Crystal & Space group & Functional & Result & lab value \\
\hline
strontium copper tungstate & No. 139 & r²SCAN & local magnetic moment on Cu 0.72 μB & Sr2CuWO6 (I4/m): ordered moment 0.57 μB (for Cu, 3 K, high-flux neutron powder diffraction) \\
Sr$_{2}$ZnGeN & No. 11 & r²SCAN & local magnetic moment on Ge 0.06 μB & - \\
Fe$_{4}$Rh$_{5}$ & No. 139 & r²SCAN & local magnetic moment on Fe 3.25 μB & - \\
K$_{3}$SrAm$_{2}$O$_{6}$ & No. 12 & r²SCAN & local magnetic moment on Am 5.06 μB & - \\
C$_{8}$H$_{12}$CuN$_{4}$O$_{6}$V$_{2}$ & No. 14 & r²SCAN+rVV10 & local magnetic moment on Cu 0.66 μB & - \\
Ra$_{2}$YIrO$_{6}$ & No. 225 & r²SCAN & local magnetic moment on Ir 0.84 μB; local magnetic moment on O 0.13 μB & - \\
Ni$_{2}$Pd$_{4}$Cu$_{3}$ & No. 12 & r²SCAN & local magnetic moment on Ni 0.91 μB & - \\
FrTcF$_{6}$ & No. 166 & r²SCAN & local magnetic moment on Tc 1.10 μB; local magnetic moment on F 0.05 μB & - \\